First-principles data

With r²SCAN+U, we obtain for Nd2NiO4 in P42/ncm a mean atomic volume of 13.2 Å^3/atom. As measured, it has a volume of 12.93 Å³/atom (diffraction).
With v2-sregTM, we obtain for ordered Cd0.25Hg0.75Te in Pmm2, No. 25 a calculated bandgap of 0.00 eV.
Calculations on a F-on-S substitution in K2AgSbS4 in Pnn2, No. 34 (multiplicity 4, Wyckoff letter c, fractional position 0.04, 0.8, 0.32) with r²SCAN+rVV10 with HSE06 band edges yield an E_ZPL (electron capture, initial charge +1) of 1.32 eV and a classical nonradiative multiphonon (NMP) barrier for electron capture in charge state +1 of 0.01 eV.
With DFT-r2SCAN, we obtain for intermetallic VNi2Ir8 in C2/m, No. 12 a lightness (L*) of 88, an a* of 0.00, a b* value of 1 and a chroma C* of 1.
Calculations on hole carriers in Cs2PaF7 (cesium protactinium fluoride) in C2/c, No. 15 with r²SCAN with spin–orbit coupling (remark: The holes are so heavy that they may hop rather than move in bands, which the calculation assumes) yield a thermoelectric power at 900 K and a carrier density of 1e+18 cm⁻³ of 828 μV K⁻¹, a thermoelectric power at 900 K and a carrier density of 1e+19 cm⁻³ of 629 μV K⁻¹, a thermoelectric power at 900 K and a carrier density of 1e+20 cm⁻³ of 431 μV K⁻¹ and a thermoelectric power at 900 K and a carrier density of 1e+21 cm⁻³ of 232 μV K⁻¹.
Calculations on CaRuO3 in Pnma with DFT-r2SCAN yield a TC of 488 K, a T_MFA of 674 K, a Weiss constant θ of 674 K and a magnon bandwidth W of 350 meV. Experiment gives it a Curie-Weiss temperature of -125 K (perovskite, magnetic susceptibility).
Calculations on Tl2NiCl8 (thallium nickel chloride) in C2/m, No. 12 with r²SCAN+U+rVV10 yield a mean Bader charge on thallium atoms of 1.38 e, a mean Bader charge on nickel atoms of 1.17 e and a mean Bader charge on chlorine atoms of -0.49 e.
With DFT-r2SCAN, we obtain for intermetallic Pt2HfSn in Cmcm, No. 63 a mean Bader atomic volume of platinum of 22.0 Å3, a mean Bader atomic volume of hafnium of 12.6 Å3 and a mean Bader atomic volume of tin of 18.8 Å3.
Calculations on intermetallic FeNiPt2 in I4/mmm, No. 139 with DFT-r2SCAN yield a ΔHf of -0.29 eV/atom.
Calculations on intermetallic MgPt2Zn2Ga2 in R-3m, No. 166 with DFT-r2SCAN (remark: metallic, and in good metals electrons carry most of the heat) yield a Wiedemann–Franz estimate of κe at T = 300 K of 85 W/mK, a B/G of 3.10, a longitudinal wave speed cL of 4.20 km s⁻¹, a shear wave velocity of 1.99 km s⁻¹, an average sound velocity of 2.24 km s⁻¹, a Debye temp. of 266 K and a minimum lattice thermal conductivity κ_min of 0.72 W/mK.
With r²SCAN+rVV10, we obtain for Hg3(BO3)2 in R-3c a square root of the per-axis mean-square displacement (MSD) of Hg at 298 K of 0.114 Å, a square root of the per-axis mean-square displacement (MSD) of B at 298 K of 0.106 Å and a square root of the per-axis mean-square displacement (MSD) of O at 298 K of 0.124 Å.
With GFN1-xTB (tight binding), we obtain for Al5P4As in I-4m2 a Voigt–Reuss–Hill shear modulus of 36.16 GPa, a Young's modulus (Voigt–Reuss–Hill average) of 92.37 GPa, an elastic stiffness constant C11 of 125.2 GPa, an elastic stiffness constant C12 of 28.80 GPa, an elastic stiffness constant C13 of 53.38 GPa and an elastic stiffness constant C33 of 100.7 GPa.
With r²SCAN shifted to the HSE06 gap, we obtain for RaPa(PO4)2 in C2/c, No. 15 a photon energy at which the direct absorption coefficient reaches 1 μm⁻¹ of 3.68 eV, a calculated absorption onset relative to the band gap of 0.32 eV, a photon energy at which the direct absorption coefficient reaches 10 μm⁻¹ of 7.12 eV, an optical absorption coefficient for vertical transitions at a wavelength of 589 nm of 0.00 per μm and an ideal PCE at 0.5 μm absorber thickness (direct transitions only) of 0.6 %.
Calculations on intermetallic ScZn2Al2 in I4/mmm, No. 139 with DFT-r2SCAN yield a partial DOS of Sc 3d states at EF per eV and Sc atom of 0.74, a partial DOS of Zn 3d states at EF per eV and Zn atom of 0.011 and a partial DOS of Al 3p states at EF per eV and Al atom of 0.13.
Calculations on a H interstitial defect in CuAu-ordered Ga0.5Al0.5N with DD-RSH-CAM yield a transition level ε(-/+) measured from the VBM of 3.46 eV and a transition level ε(-/+) measured down from the CBM of 1.34 eV.
Calculations on AgAuIn2Te4 (silver gold indium telluride) in I-42m, No. 121 with r²SCAN+rVV10 yield a net magnetization of 0.00 Bohr magnetons per atom.
With r²SCAN+rVV10, we obtain for Cs2PbZnCl6 (cesium lead zinc chloride) in Fm-3m, No. 225 a mean Bader atomic volume of cesium of 37.9 Å3, a mean Bader atomic volume of lead of 22.6 Å3, a mean Bader atomic volume of zinc of 10.2 Å3 and a mean Bader atomic volume of chlorine of 30.8 Å3.
With MS-B86bl, we obtain for intermetallic Au5In2Bi2 in P-3m1, No. 164 a N(E) within ~0.2 eV of EF of 0.411 states/eV per atom.
With r²SCAN+U, we obtain for elpasolite Rb2NaFeF6 a ΔHf of -2.98 eV/atom.
Calculations on the (001) intermetallic CaIrIn4 surface in Pmma, No. 51 with DFT-r2SCAN yield a workfunction of 3.45 eV.
Calculations on SrCu2Se2 in P-3m1 with DFT-r2SCAN yield a magnitude of the Cu quadrupole coupling constant of 5.62 MHz, a highest ν_NQR(Cu) of 2.81 MHz, a Vzz at the Se nucleus of -2.29 ×10²¹ V/m² and a ηQ(Se) of 0.00.
With r²SCAN+U, we obtain for Ba4NiO5 (barium nickel oxide) in P4/nmm, No. 129 a volumetric mass density of 6.10 g/cm^3 and a decomposition energy ΔEd (compound minus competing phases) of 6 meV atom⁻¹.
Calculations on Li2CaZrF8 (lithium calcium zirconium fluoride) in I-4, No. 82 with DFT-r2SCAN yield a mean Bader atomic volume of lithium of 3.1 Å3, a mean Bader atomic volume of calcium of 11.0 Å3, a mean Bader atomic volume of zirconium of 9.3 Å3 and a mean Bader atomic volume of fluorine of 13.8 Å3.
With DFT-r2SCAN, we obtain for interstitial H (H_i) diffusion in corundum Al2O3 in R-3c, No. 167 (1- charge state) a migration barrier in all three dimensions of 1.46 eV.